{"formula": "cubic double perovskite barium zinc tungstate", "case": "at a pressure of 4 GPa", "xc": "PBEsol", "lattice constant a [Å]": 8.019, "density [g/cm³]": 7.984, "mean distance to the nearest neighbour [Å]": 2.122, "shortest distance from W to its first shell of neighbours [Å]": 1.922, "longest distance from W to its first shell of neighbours [Å]": 1.922, "change in volume [%]": -2.580, "experiment": "Ba2ZnWO6 (Fm-3m) at ambient pressure: a = 8.116 Å"}
{"formula": "C15 ZrZn2", "sg": "Fd-3m, No. 227", "xc": "PBEsol", "lattice constant a [Å]": 7.278, "density [g/cm³]": 7.648, "mean distance to the nearest neighbour [Å]": 2.721, "experiment": "a = 7.396 Å (C15 Cu2Mg type), density = 7.16 g/cm³ (cubic)"}
{"formula": "rocksalt indium nitride", "sg": "Fm-3m, No. 225", "xc": "PBEsol", "lattice constant a [Å]": 4.640, "density [g/cm³]": 8.563, "mean distance to the nearest neighbour [Å]": 2.320, "mean distance from In to its 6 nearest neighbours [Å]": 2.320, "experiment": "InN (P63mc): density = 6.88 g/cm³"}
{"formula": "NaCl-type sodium iodide", "xc": "PBEsol", "lattice constant a [Å]": 6.408, "density [g/cm³]": 3.784, "mean distance to the nearest neighbour [Å]": 3.204, "mean distance from I to its 6 nearest neighbours [Å]": 3.204, "experiment": "a = 6.47 Å (298 K), density = 3.7 g/cm³ (293 K)"}
{"formula": "GaAlP2", "sg": "P3m1", "xc": "PBEsol", "lattice constant a [Å]": 3.847, "lattice constant c [Å]": 6.334, "density [g/cm³]": 3.245, "mean distance to the nearest neighbour [Å]": 2.359}
{"formula": "HfTaNb2C4", "sg": "P4/mmm, No. 123", "xc": "PBEsol", "lattice constant a [Å]": 4.481, "lattice constant c [Å]": 4.484, "density [g/cm³]": 10.94, "mean distance to the nearest neighbour [Å]": 2.241}
{"formula": "CaZn2Sb2", "sg": "P-3m1, No. 164", "xc": "r2SCAN", "lattice constant a [Å]": 4.444, "lattice constant c [Å]": 7.468, "density [g/cm³]": 5.386, "mean distance to the nearest neighbour [Å]": 2.794, "shortest distance from Ca to its first shell of neighbours [Å]": 3.214, "longest distance from Ca to its first shell of neighbours [Å]": 3.214, "experiment": "a = 4.434, c = 7.449 Å (trigonal CaAl2Si2 type, 173 K, single crystal x-ray diffraction)"}
{"formula": "MgZn2O3", "sg": "I-4m2, No. 119", "xc": "PBEsol", "lattice constant a [Å]": 3.239, "lattice constant c [Å]": 13.51, "density [g/cm³]": 4.759, "mean distance to the nearest neighbour [Å]": 1.970, "shortest distance from O to its first shell of neighbours [Å]": 1.966, "longest distance from O to its first shell of neighbours [Å]": 1.977}
{"formula": "rhombohedral germanium telluride", "case": "ε_biax = -2% in the (0001) plane", "xc": "r2SCAN", "lattice constant a [Å]": 4.103, "lattice constant c [Å]": 11.32, "density [g/cm³]": 6.042, "mean distance to the nearest neighbour [Å]": 2.787, "shortest distance from Ge to its first shell of neighbours [Å]": 2.787, "longest distance from Ge to its first shell of neighbours [Å]": 3.307, "experiment": "unstrained GeTe (rhombohedral, R3m): a = 4.164, c = 10.69 Å (298 K, hexagonal axes); unstrained GeTe (rhombohedral, low-temperature, R3m): density = 6.2 g/cm³ (experimental density)"}
{"formula": "B2 rubidium iodide", "xc": "PBEsol", "lattice constant a [Å]": 4.356, "density [g/cm³]": 4.267, "mean distance to the nearest neighbour [Å]": 3.772, "mean distance from Rb to its 8 nearest neighbours [Å]": 3.772, "experiment": "RbI (cubic, Fm-3m): density = 3.55 g/cm³ (298 K)"}
{"formula": "CuInSn", "sg": "I4mm, No. 107", "xc": "r2SCAN", "lattice constant a [Å]": 3.152, "lattice constant c [Å]": 12.54, "density [g/cm³]": 7.922, "mean distance to the nearest neighbour [Å]": 2.837, "shortest distance from Cu to its first shell of neighbours [Å]": 2.832, "longest distance from Cu to its first shell of neighbours [Å]": 3.152}
{"formula": "GaAlNP", "sg": "Pmm2, No. 25", "case": "ε_biax = +0.5% in the (010) plane", "xc": "PBE", "lattice constant a [Å]": 3.529, "lattice constant b [Å]": 3.559, "lattice constant c [Å]": 4.975, "density [g/cm³]": 3.765, "mean distance to the nearest neighbour [Å]": 2.091, "shortest distance from N to its first shell of neighbours [Å]": 1.987}